crystal; symmetry; case; method; remark; result; measured
CaNiP2O7; P-1; at 600 K; r²SCAN+U; -; "wavenumber below which modes carry 50% of the heat in a polycrystal with 100 nm grains 78 cm-1; wavenumber below which modes carry 90% of the heat in a polycrystal with 100 nm grains 332 cm-1"; -
SrPbCdO2Br2; Cm, No. 8; -; SevenNet-l3i5 (machine-learned potential); -; lowest optical-branch frequency at the BZ center (negative for an imaginary mode) 45.79 cm-1; -
CsHoS2; R-3m; at 600 K; r²SCAN+rVV10; -; "phononic part of the thermal conductivity 1.8 W m⁻¹ K⁻¹; isotopically pure lattice thermal conductivity 1.8 W m⁻¹ K⁻¹; phonon thermal conductivity κph in grains of size 100 nm 1.5 W m⁻¹ K⁻¹; lattice thermal diffusivity αL 1.3 mm²/s; CV 1.45 MJ/(m³ K); specific-heat-weighted anharmonic phonon linewidth in percent of frequency 4.0"; -
Na3Sr3P2Sb; P-62m, No. 189; -; DFT-r2SCAN; -; electron effective mass 0.25 mₑ; -
Ba3Ir(CN)3; P63/m, No. 176; at 300 K; DFT-r2SCAN; -; "κL ∥ a (within one 100 nm grain) 1.0 W m⁻¹ K⁻¹; b-axis lattice thermal conductivity of a single 100 nm grain 1.0 W m⁻¹ K⁻¹"; -
RhSbAs; P21/c, No. 14; -; DFT-r2SCAN; -; r²SCAN bandgap excluding SOC 0.41 eV; band gap 0.4 eV (ceramic, 300 to 500 K, approximate thermal gap, sintered sample, resistivity vs temperature)
Ba7Ru4O15Cl2; R-3m, No. 166; -; DFT-r2SCAN; -; cell volume per atom 18 Å³ per atom; volume 17.79 Å³/atom (diffraction)
orthorhombic Al2W3O12; -; -; revPBE; -; highest vibrational frequency at Γ including longitudinal-transverse optical splitting 1008 cm-1; -
half-Heusler NbFeSb; -; -; DFT-r2SCAN; -; "vibrational Helmholtz free energy at 50 K 38 meV per atom; vibrational Helmholtz free energy at 100 K 36 meV per atom; vibrational Helmholtz free energy at 200 K 22 meV per atom; vibrational Helmholtz free energy at 298 K -3 meV per atom; vibrational Helmholtz free energy at 600 K -119 meV per atom; vibrational Helmholtz free energy at 1000 K -333 meV per atom"; -
tetragonal Ga2AsP(100) [zincblende (110)]/rhombohedral KYS2(10-14); -; -; r²SCAN+rVV10; -; "ideal work of separation 0.672 J/m²; shortest interfacial contact distance 2.43 Å; potential step due to the interface dipole 1.44 eV"; -
BaAgScS3; Pnma, No. 62; Ag monovacancy; DFT-HSE06; -; "(0/-1) acceptor level above the valence band 0.15 eV; (0/-1) acceptor level below the conduction band 1.73 eV"; -
NaCl-type BaS; -; P substitutional on S; DD-RSH-CAM; further charges may be stable; "(+3/0) transition level above the valence band 1.42 eV; (+3/0) transition level below the conduction band 2.47 eV; (0/-1) acceptor level above the valence band 2.22 eV; (0/-1) acceptor level below the conduction band 1.66 eV"; -